With r²SCAN+U+rVV10, we obtain for VF4 (space group Cmmm, no. 65) a cell volume per atom of 12.3 Å3/atom. In the lab, VF4 (P21/c) shows a volume of 12.83 Å³/atom (diffraction). Calculations on Fe4Pd5 (space group I4/mmm, no. 139) with r²SCAN yield a cell volume per atom of 13.9 Å3/atom. With r²SCAN, we obtain for antifluorite Mg2Si ((111) in-plane biaxial strain of -2%) a cell volume per atom of 20.4 Å3/atom. Experiment gives unstrained Mg2Si (Fm-3m) a volume of 21.22 Å³/atom (diffraction). With r²SCANh, we obtain for In26AsN27 (space group F-43m, no. 216) a cell volume per atom of 15.4 Å3/atom. Calculations on Nb5Mo3 (space group P4/mmm) (at 6 GPa) with PBEsol yield a cell volume per atom of 16.2 Å3/atom. Calculations on CuAgBi (space group P-1, no. 2) with r²SCAN+rVV10 yield a cell volume per atom of 21.3 Å3/atom. With PBEsol, we obtain for GeTl2S4 (space group C2/m) a cell volume per atom of 22.4 Å3/atom. With PET-OMat-S (machine-learned potential), we obtain for La3Au4Sn2 (space group C2/m, no. 12) a cell volume per atom of 25.7 Å3/atom. Calculations on fluorite-type LaH2 (space group Fm-3m, no. 225) ((110) in-plane biaxial strain of +1%) with r²SCAN+D4 yield a cell volume per atom of 15.1 Å3/atom. When unstrained LaH2 (Fm-3m) is measured, the volume is 15.17 Å³/atom (diffraction). With r²SCAN, we obtain for CeTiN2 (space group C2/m, no. 12) a cell volume per atom of 12.7 Å3/atom. With r²SCAN, we obtain for Zr2AgIn (space group P4/mmm) a cell volume per atom of 20.8 Å3/atom. With MS1, we obtain for InGa3PSb2As (space group Pmm2, no. 25) (-3% [001] uniaxial strain) a cell volume per atom of 26.3 Å3/atom. With r²SCAN+rVV10, we obtain for C12H22O6Zn (space group P-1) a cell volume per atom of 8.6 Å3/atom. When it is measured, the volume is 9.13 Å³/atom (100 K, diffraction). With PET-OMat-S (machine-learned potential), we obtain for BaSrFe2O6 (space group P4/mmm) a cell volume per atom of 12.5 Å3/atom. With HSE06+D3, we obtain for rock-salt BaPo a cell volume per atom of 43.5 Å3/atom. With r²SCAN, we obtain for TiVRh (space group Cmmm, no. 65) a cell volume per atom of 14.4 Å3/atom.